Computed values

We ran HSE06 on KCu2VO4 (space group I-42m, no. 121) and found that its calculated bandgap is 2.18 eV.

In experiments on IrSn (P63/mmc) at ambient pressure, the volume is 19.05 Å³/atom (diffraction). We ran SG4 on NiAs-type IrSn (space group P63/mmc, no. 194) (at a pressure of 6 GPa) and found that its atomic volume is 18.6 Å³/atom.

We ran r2SCAN+U on NaPbMnO4 (space group Imma, no. 74) and found that its energy above the convex hull is 102 meV atom⁻¹, its density is 6.17 g/cc and its formation energy per atom including spin-orbit coupling is -1.554 eV per atom.

When CoTiF6 (space group R-3, no. 148) (300 K) is calculated with r2SCAN+U, the cubic force at classical thermal amplitudes (% of harmonic) is 20, the percentage contribution of four-phonon processes to the scattering of heat-carrying phonons is 18 and the percentage contribution of tunneling to thermal conductivity is 9.

When BaZn9Al2 (space group I41/amd, no. 141) is calculated with r²SCAN, the N_5d(EF) of Ba in states/(eV·Ba atom) is 0.56, the N_3d(EF) of Zn in states/(eV·Zn atom) is 0.009 and the N_3p(EF) of Al in states/(eV·Al atom) is 0.26.

We ran r²SCAN on InGa2AsPSb (space group Pmn21, no. 31) (2/2 superlattice) and found that its atomic volume is 25.5 Å³/atom.

When SnPtO4 (space group P2/m, no. 10) is calculated with r²SCAN, the atomic volume is 11.6 Å³/atom.

We ran r2SCAN+U shifted to the HSE06 gap on Ba2V3F10 (space group C2/m, no. 12) and found that its absorption threshold for vertical transitions at α = 1 μm⁻¹ is 4.65 eV, its calculated absorption onset relative to the band gap is 0.70 eV, its absorption threshold for vertical transitions at α = 10 μm⁻¹ is 5.77 eV, its 589 nm absorption coefficient due to k-conserving transitions is 0.00 per μm and its maximum theoretical PV efficiency for a 0.5-micrometer-thick absorber (direct absorption only) is 0.0 %.

When a 2D sheet of CrTe2I (space group C2/m, no. 12) (1L nanosheet) is calculated with r2SCAN+D3(BJ), the surface EA is 4.39 eV.

When TaN(11-20) [P-6m2] grown on trigonal MgAl2C2(0001) is calculated with r2SCAN+rVV10, the shortest interfacial contact distance is 1.98 Å and the dipole potential step across the interface is 1.39 eV.

We ran r2SCAN+rVV10 shifted to the HSE06 gap on Sr2BiAlSe5 (space group Cmc21) and found that its refractive index n (λ → ∞) is 2.71, its high-frequency dielectric constant is 7.34, its 589 nm refractive index is 3.00, its optical birefringence (λ → ∞) is 0.054, its birefringence at 589 nm is 0.084 and its absorption threshold for vertical transitions at α = 1 μm⁻¹ is 2.59 eV.

When p-type transport in RbBe2(BO3)F2 (space group R32, no. 155) is calculated with HSE06 + SOC, the S at carrier concentration 1e+18 cm⁻³ and T = 900 K is 820 μV/K, the S at carrier concentration 1e+19 cm⁻³ and T = 900 K is 622 μV/K, the S at carrier concentration 1e+20 cm⁻³ and T = 900 K is 424 μV/K and the S at carrier concentration 1e+21 cm⁻³ and T = 900 K is 227 μV/K.

When Cs2Ce(AsO4)2 (space group I41/amd, no. 141) is calculated with r²SCAN, the effective hole mass parallel to the ab plane is 2.1 mₑ and the m*h,∥c is 22 mₑ.

When Y6SbAs2Se3 (space group C2/m, no. 12) is calculated with r2SCAN+rVV10, the single-crystal elastic constant C46 is -11.2 GPa.

When La3Ni4Al4 (space group I-43m, no. 217) is calculated with r²SCAN, the La magnetic moment is 0.06 μ_B and the Ni magnetic moment is 0.25 μ_B.

We ran r²SCAN on VMoCrMn (space group F-43m) and found that its avg. Bader vol. (V) is 10.6 Å^3, its avg. Bader vol. (Mo) is 16.5 Å^3, its avg. Bader vol. (Cr) is 12.2 Å^3 and its avg. Bader vol. (Mn) is 13.2 Å^3.

We ran r2SCAN and HSE06 on LiNd2OsO6 (space group P21/c) and found that its highest polar longitudinal optical phonon frequency is 693 cm⁻¹.

When BeAl2Te2Se2 (space group P1, no. 1) is calculated with WC (remark: doubtful: it includes the strain energy of another functional's geometry), the ΔHf is -0.59 eV per atom.

When amorphous Zn74In13W13 oxide is calculated with r2SCAN+rVV10 (remark: a learned potential made the glass), the electronic dielectric constant is 4.14 and the static dielectric constant is 12.9.

When CuMg2O3 (space group P4/nmm) is calculated with r2SCAN+U+rVV10, the net magnetization is 0.00 μ_B/atom.

When CsCaBN2 (space group I-4m2, no. 119) is calculated with r²SCAN, the electron band mass is 0.49 mₑ.

We ran r2SCAN+U+rVV10 on Cs2AgCu2Br6 (space group C2/m, no. 12) and found that its minimum Cu–Br interatomic distance is 2.32 Å, its minimum Ag–Br interatomic distance is 2.66 Å and its minimum Cs–Br interatomic distance is 3.67 Å.

We ran r²SCAN on SrCaAg3 (space group Cmcm, no. 63) and found that its principal EFG component Vzz at the Sr site is 0.78 ×10²¹ V/m², its η of the EFG at Sr is 0.69, its size of the Sr NMR quadrupolar coupling CQ is 5.74 MHz, its highest nuclear quadrupole resonance frequency of strontium is 0.919 MHz, its principal EFG component Vzz at the Ca site is 0.39 ×10²¹ V/m² and its η of the EFG at Ca is 0.88.

We ran PBEsol on Pd2Sn3 (space group P-3m1, no. 164) and found that its density of states N(E) averaged over approximately EF ± 0.2 eV is 0.453 states/eV per atom.

We ran r2SCAN+U on MgV5O10 (space group P1) and found that its electron band mass is 6.10 mₑ.

We ran r2SCAN and HSE06 on SrPdRhO6 (space group P312) and found that its high-frequency dielectric constant is 10.6, its ε_ion is 8.52, its RI is 3.25, its birefringence Δn is 1.475, its R (below Eg) is 0.281 and its electronic polarizability is 22.6 Å³ per formula unit.

When Li2Sn2Se3 (space group C2/m, no. 12) is calculated with r²SCAN, the modulus of rigidity is 17 GPa and the elastic modulus is 41 GPa.

When recoil-free γ-ray resonance absorption by tin-119 in YNiSn2 (space group Pnma, no. 62) is calculated with r²SCAN, the mean isomer shift δ with respect to CaSnO3 or SnO2 is 1.94 mm/s.

When La2NiSi3 (space group P-62m, no. 189) is calculated with r²SCAN, the density is 5.654 g/cc, the average nearest-neighbor distance ⟨dNN⟩ is 2.623 Å, the unit-cell edge length a is 10.65 Å, the cell parameter along the c axis is 3.775 Å and the mean first-shell distance at the La site is 3.459 Å.

When Cs2InF5 (space group P4/mmm, no. 123) is calculated with r²SCAN, the calculated direct band gap is 5.885 eV.

When ThCu4Si3 (space group P4/mmm, no. 123) is calculated with r²SCAN, the avg. Im ε_inter for λ from 800 to 2500 nm is 23.

When Sr8Ag2Zn (space group C2/m) is calculated with r²SCAN, the bulk modulus B is 15.9 GPa.